DFT results

LDA run on LuPdSb (F-43m, No. 216), at the lattice parameters of LuNiSb (remark: without LO-TO splitting) finished: highest phonon wavenumber at q = 0 (without LO–TO splitting) = 217 cm-1
PET-OMAD-S (machine-learned potential) run on layered LiCoO2 finished: atomic volume = 7.9 Å³/atom [experiment: volume = 8.06 Å³/atom (diffraction)]
r2SCAN+rVV10 run on Mg3Ge2O5(OH)4 (P31m) finished: modulus of rigidity = 27 GPa, Young's modulus = 72 GPa
HSE06 run on SrNbO2N (I4cm) finished: calculated bandgap energy = 2.74 eV [experiment: SrNbO2N (perovskite, I4/mcm): band gap = 1.8 eV (powder, UV-vis diffuse reflectance spectroscopy)]
PBEsol, quasi-harmonic to first order run on ThPaC2 (R-3m, No. 166) finished: average linear thermal expansion coefficient at 300 K (PBEsol) = 6.1 10⁻⁶/K, PBEsol mean coefficient of linear thermal expansion (CLTE) between 300 and 1000 K = 6.7 10⁻⁶/K, PBEsol Grüneisen parameter γ at 300 K = 1.29, (∂P/∂T)_V at 300 K from PBEsol = 2.84 MPa/K
HSE06 run on Co8O(PO4)4Cl3 (P1) finished: formation energy per atom = -1.89 eV per atom
r2SCAN+rVV10 run on KSbTe2 (P6_3/mmc, No. 194) finished: magnetic moment = 0.00 Bohr magnetons per atom
HSE06 run on AgHSe (Ama2, No. 40) finished: calculated bandgap energy = 1.29 eV